Calculated properties

Tl2O3 (Ia-3); hybrid DFT (HSE06); calculated min. direct gap: 0.22 eV; calculated band gap in the presence of spin-orbit coupling: 0.22 eV; calculated lowest direct bandgap including spin-orbit interaction: 0.22 eV; vs measured: band gap = 1.4 eV (degenerate n-type), band gap = 1.4 eV
BaGa2Ge2O8 (P21/c); hybrid DFT (HSE06); calculated min. direct gap: 5.32 eV; calculated band gap in the presence of spin-orbit coupling: 5.32 eV
C16H8Cl2N6NiO4 (P-1); hybrid DFT (HSE06); calculated min. direct gap: 1.84 eV
Cs3InAs2 (Ibam); hybrid DFT (HSE06); calculated min. direct gap: 1.20 eV; calculated band gap in the presence of spin-orbit coupling: 1.17 eV
monoclinic La2Ti2O7; HSE06+D3; calculated min. direct gap: 4.54 eV; vs measured: band gap = 3.8 eV (monoclinic perovskite)
AgInSiSe4 (I-4); r2SCAN+rVV10; calculated min. direct gap: 1.17 eV
NaCuO2 (C2/m); hybrid DFT (HSE06); calculated min. direct gap: 2.86 eV
WMo2O6 (P42/mnm); hybrid DFT (HSE06); calculated min. direct gap: 1.55 eV
K3Bi2V3O12 (C2/c); hybrid DFT (HSE06); calculated min. direct gap: 4.17 eV; calculated band gap in the presence of spin-orbit coupling: 3.81 eV; calculated lowest direct bandgap including spin-orbit interaction: 3.81 eV
half-Heusler TiNiSn (F-43m); hybrid DFT (HSE06); calculated min. direct gap: 1.60 eV; calculated density: 7.35 g/cm^3; formation energy with respect to competing phases: -113 meV atom⁻¹; vs measured: density = 7.14 g/cm³ (AgAsMg type, powder, X-ray density)
Cs2TaCl6 (Fm-3m); hybrid DFT (HSE06); calculated min. direct gap: 1.51 eV
Sr2YCu2MnO7 (Ima2); hybrid DFT (HSE06); calculated min. direct gap: 2.21 eV
NaBaPtH3 (P63/mmc); hybrid DFT (HSE06); calculated min. direct gap: 2.48 eV; calculated band gap in the presence of spin-orbit coupling: 1.82 eV; calculated lowest direct bandgap including spin-orbit interaction: 2.36 eV
LiTl2Pu3O12 (R-3m); hybrid DFT (HSE06); calculated min. direct gap: 2.32 eV
Ra2AmIrO6 (Fm-3m); hybrid DFT (HSE06); calculated min. direct gap: 0.17 eV
Rb3K2IO6 (C2/m); hybrid DFT (HSE06); calculated min. direct gap: 3.47 eV; calculated band gap in the presence of spin-orbit coupling: 3.46 eV; calculated lowest direct bandgap including spin-orbit interaction: 3.48 eV
Cd2ZnGaSi2As5S (P1); HSEsol; calculated min. direct gap: 1.95 eV; calculated density: 5.04 g/cm^3
NbO2F (P-1); DFT (r2SCAN); calculated min. direct gap: 1.84 eV; vs measured: NbO2F (ReO3 type, Pm-3m): optical gap = 3.1 eV (diffuse reflectance)
Rb5OIBr2 (Immm); hybrid DFT (HSE06); calculated min. direct gap: 2.06 eV; calculated band gap in the presence of spin-orbit coupling: 2.06 eV; calculated lowest direct bandgap including spin-orbit interaction: 2.06 eV
CsICl2 (R-3m); hybrid DFT (HSE06); calculated min. direct gap: 3.86 eV; calculated band gap in the presence of spin-orbit coupling: 3.37 eV; calculated lowest direct bandgap including spin-orbit interaction: 3.61 eV
InSb2Se4Br (C2/m); r2SCAN0; calculated min. direct gap: 2.46 eV; vs measured: band gap = 1.35 eV (UV-vis diffuse reflectance)
Fr3RbTe2O8 (P-3m1); hybrid DFT (HSE06); calculated min. direct gap: 4.75 eV; calculated band gap in the presence of spin-orbit coupling: 4.67 eV; calculated lowest direct bandgap including spin-orbit interaction: 4.67 eV
CsTl2MoBr8 (P2/m); hybrid DFT (HSE06); calculated min. direct gap: 0.55 eV
CsAcPdO3 (C2/m); hybrid DFT (HSE06); calculated min. direct gap: 2.43 eV; calculated band gap in the presence of spin-orbit coupling: 1.89 eV; calculated lowest direct bandgap including spin-orbit interaction: 2.42 eV
RbBe2PuF8 (R32); hybrid DFT (HSE06); calculated min. direct gap: 3.75 eV
MnFeSe2I (C2/m); r2SCAN+rVV10; calculated min. direct gap: 0.90 eV
Hg3Nb2(SO4)F10 (Fdd2); hybrid DFT (HSE06); calculated min. direct gap: 3.29 eV; calculated band gap in the presence of spin-orbit coupling: 3.30 eV; calculated lowest direct bandgap including spin-orbit interaction: 3.32 eV
Na2LiVF6 (P21/c); hybrid DFT (HSE06); calculated min. direct gap: 3.68 eV
K3CaMg2F9 (P-3m1); hybrid DFT (HSE06); calculated min. direct gap: 9.25 eV; calculated band gap in the presence of spin-orbit coupling: 9.14 eV
C17H15NS (P21); hybrid DFT (HSE06); calculated min. direct gap: 3.40 eV; calculated band gap in the presence of spin-orbit coupling: 3.40 eV
Rb2Zn3(SeO3)4 (P21/c), on the r2SCAN structure; r2SCAN0; calculated min. direct gap: 6.68 eV
BaNb2O6 (P4); hybrid DFT (HSE06); calculated min. direct gap: 4.09 eV; calculated band gap in the presence of spin-orbit coupling: 3.93 eV; vs measured: BaNb2O6 (C2221): band gap = 3.77 eV (powder, diffuse reflectance), band gap = 3.84 eV (powder, diffuse reflectance)